Calculated properties

Calculations on orthorhombic Sr2RuO5 [Pnma, No. 62] with DFT-r2SCAN yield a volume per atom of 13.3 A^3/atom.
Calculations on rhombohedral RbInS2 [R-3m, No. 166] with LAK yield a volume per atom of 26.0 A^3/atom. Experimentally, RbInS2 (C2/c) has a volume of 29.33 Å³/atom (diffraction).
Calculations on orthorhombic RbFe2Te3 [Cmcm, No. 63] with DFT-r2SCAN yield a volume per atom of 32.9 A^3/atom.
Calculations on monoclinic C6H7N3O3 [P21/c, No. 14] (ε_biax = +0.8% in the (001) plane) with rVV10 yield a volume per atom of 9.0 A^3/atom. Measurements on unstrained C6H7N3O3 (P21/c) find a volume of 8.66 Å³/atom (120 K, diffraction).
With DFT-r2SCAN, we obtain for hexagonal La3Co2In3 [P-62m, No. 189] a volume per atom of 25.8 A^3/atom.
Calculations on monoclinic Nb12WO33 [C2, No. 5] with DFT-r2SCAN yield a volume per atom of 13.9 A^3/atom.
With DFT-PBEsol, we obtain for rhombohedral GaAl2BSb4 [R3m, No. 160] a volume per atom of 26.1 A^3/atom.
With DFT-r2SCAN, we obtain for tetragonal ordered In0.5Al0.5Se [I4/mcm, No. 140] a volume per atom of 26.1 A^3/atom.